1. LiVPO$_{4}$ in Cmcm: PBE+U site magnetic moment (max.) 2.26 Bohr magnetons, net magnetization 0.00 T, energy of the lowest non-ferromagnetic order relative to the ferromagnetic state -75 meV per magnetic atom
2. MnVO$_{3}$ in Cc: DFT (r2SCAN) site magnetic moment (max.) 3.35 Bohr magnetons, net magnetization 0.00 T, energy of the lowest non-ferromagnetic order relative to the ferromagnetic state -8 meV per magnetic atom
3. NiCrO$_{2}$ in R$\bar{3}$m: r²SCAN+U site magnetic moment (max.) 2.46 Bohr magnetons, net magnetization 0.54 T, absolute spin polarisation at the Fermi level 100 %, energy of the lowest non-ferromagnetic order relative to the ferromagnetic state -18 meV per magnetic atom
4. Mn$_{3}$CrTe$_{4}$ in I$\bar{4}$2m: r²SCAN+rVV10 (remark: the magnetic order is undecided) site magnetic moment (max.) 4.14 Bohr magnetons, net magnetization 0.00 T, absolute spin polarisation at the Fermi level 0.0 %, energy of the lowest non-ferromagnetic order relative to the ferromagnetic state -291 meV per magnetic atom
5. PrNi5 in P6/mmm: DFT (r2SCAN) (remark: 4f moments left out) site magnetic moment (max.) 0.50 Bohr magnetons, net magnetization 0.26 T, absolute spin polarisation at the Fermi level 52 %, energy of the lowest non-ferromagnetic order relative to the ferromagnetic state 25 meV per magnetic atom
6. ZrMn6Sn6 in P6/mmm: r²SCAN+rVV10 site magnetic moment (max.) 3.57 Bohr magnetons, net magnetization 0.00 T, absolute spin polarisation at the Fermi level 0.0 %, energy of the lowest non-ferromagnetic order relative to the ferromagnetic state -28 meV per magnetic atom [measured: ordered moment = 2.11 μB (powder, for Mn, 2 K, neutron diffraction)]
7. Cs$_{2}$CoFeSe$_{4}$ in C2: r²SCAN+rVV10 site magnetic moment (max.) 3.32 Bohr magnetons, net magnetization 0.00 T, energy of the lowest non-ferromagnetic order relative to the ferromagnetic state -211.9 meV per magnetic atom
8. GdBiS3 in R3c: r²SCAN+rVV10 (remark: the magnetic order is undecided) site magnetic moment (max.) 6.96 Bohr magnetons, net magnetization 0.61 T, energy of the lowest non-ferromagnetic order relative to the ferromagnetic state 0.0 meV per magnetic atom
9. LiRh in P$\bar{6}$m2: DFT (r2SCAN) (remark: the magnetic order is undecided) site magnetic moment (max.) 0.48 Bohr magnetons, net magnetization 0.00 T, absolute spin polarisation at the Fermi level 0.0 %, energy of the lowest non-ferromagnetic order relative to the ferromagnetic state -4 meV per magnetic atom
10. EuNi$_{12}$B$_{6}$ in R$\bar{3}$m: DFT (PBE) site magnetic moment (max.) 6.61 Bohr magnetons, net magnetization 0.00 T, absolute spin polarisation at the Fermi level 0.0 %, energy of the lowest non-ferromagnetic order relative to the ferromagnetic state -3 meV per magnetic atom
11. FeNiB$_{2}$ in Pmc2$_{1}$: DFT (r2SCAN) site magnetic moment (max.) 1.96 Bohr magnetons, net magnetization 0.00 T, absolute spin polarisation at the Fermi level 0.0 %, energy of the lowest non-ferromagnetic order relative to the ferromagnetic state -38.3 meV per magnetic atom
12. BaCoN in Pnma: DFT (r2SCAN) site magnetic moment (max.) 1.46 Bohr magnetons, net magnetization 0.00 T, absolute spin polarisation at the Fermi level 0.0 %
13. tetragonal NaCo3O4 in I-42m: r²SCAN+U site magnetic moment (max.) 2.77 Bohr magnetons, net magnetization 0.24 T, energy of the lowest non-ferromagnetic order relative to the ferromagnetic state -89 meV per magnetic atom
14. EuNi$_{4}$Cu in P6$_{3}$/mmc: DFT (r2SCAN) site magnetic moment (max.) 6.62 Bohr magnetons, net magnetization 0.73 T, absolute spin polarisation at the Fermi level 78 %
15. CrWO$_{4}$ in I4$_{1}$md: DFT (r2SCAN) (remark: the magnetic order is undecided) site magnetic moment (max.) 2.47 Bohr magnetons, net magnetization 0.73 T, energy of the lowest non-ferromagnetic order relative to the ferromagnetic state 1 meV per magnetic atom
16. Fe$_{3}$Sn$_{2}$Ge in P6/mmm: DFT (r2SCAN) site magnetic moment (max.) 2.58 Bohr magnetons, net magnetization 0.80 T, absolute spin polarisation at the Fermi level 15 %, energy of the lowest non-ferromagnetic order relative to the ferromagnetic state 23 meV per magnetic atom
17. Pt$_{2}$OsS$_{6}$ in C2/m: DFT (r2SCAN) (remark: the magnetic order is undecided) site magnetic moment (max.) 0.09 Bohr magnetons, net magnetization 0.03 T, absolute spin polarisation at the Fermi level 21 %, energy of the lowest non-ferromagnetic order relative to the ferromagnetic state 2 meV per magnetic atom
18. Mg$_{2}$VO$_{4}$ in Imma: DFT (r2SCAN) site magnetic moment (max.) 0.76 Bohr magnetons, net magnetization 0.00 T, energy of the lowest non-ferromagnetic order relative to the ferromagnetic state -14.2 meV per magnetic atom
19. Fe$_{2}$Mo$_{2}$O$_{9}$ in R$\bar{3}$: r²SCAN+U site magnetic moment (max.) 3.70 Bohr magnetons, net magnetization 0.00 T, energy of the lowest non-ferromagnetic order relative to the ferromagnetic state -163 meV per magnetic atom
20. Ba$_{2}$LaUO$_{6}$ in Fm$\bar{3}$m: r²SCAN+U site magnetic moment (max.) 0.89 Bohr magnetons, net magnetization 0.00 T, energy of the lowest non-ferromagnetic order relative to the ferromagnetic state -1 meV per magnetic atom
21. NiTc$_{2}$O$_{6}$ in P4$_{2}$/mnm: r²SCAN+U (remark: the magnetic order is undecided) site magnetic moment (max.) 1.59 Bohr magnetons, net magnetization 0.25 T, absolute spin polarisation at the Fermi level 100 %, energy of the lowest non-ferromagnetic order relative to the ferromagnetic state -120 meV per magnetic atom
22. Cs$_{2}$MnF$_{5}$ in P4/mmm: hybrid DFT (HSE06) site magnetic moment (max.) 3.28 Bohr magnetons, net magnetization 0.00 T, energy of the lowest non-ferromagnetic order relative to the ferromagnetic state -32 meV per magnetic atom
23. Mn2VO4 in I41/amd: r²SCAN+U site magnetic moment (max.) 4.17 Bohr magnetons, net magnetization 0.00 T, energy of the lowest non-ferromagnetic order relative to the ferromagnetic state -19 meV per magnetic atom
24. KGdSiTe4 in Pnma: DFT (r2SCAN) site magnetic moment (max.) 7.04 Bohr magnetons, net magnetization 0.00 T, energy of the lowest non-ferromagnetic order relative to the ferromagnetic state -2 meV per magnetic atom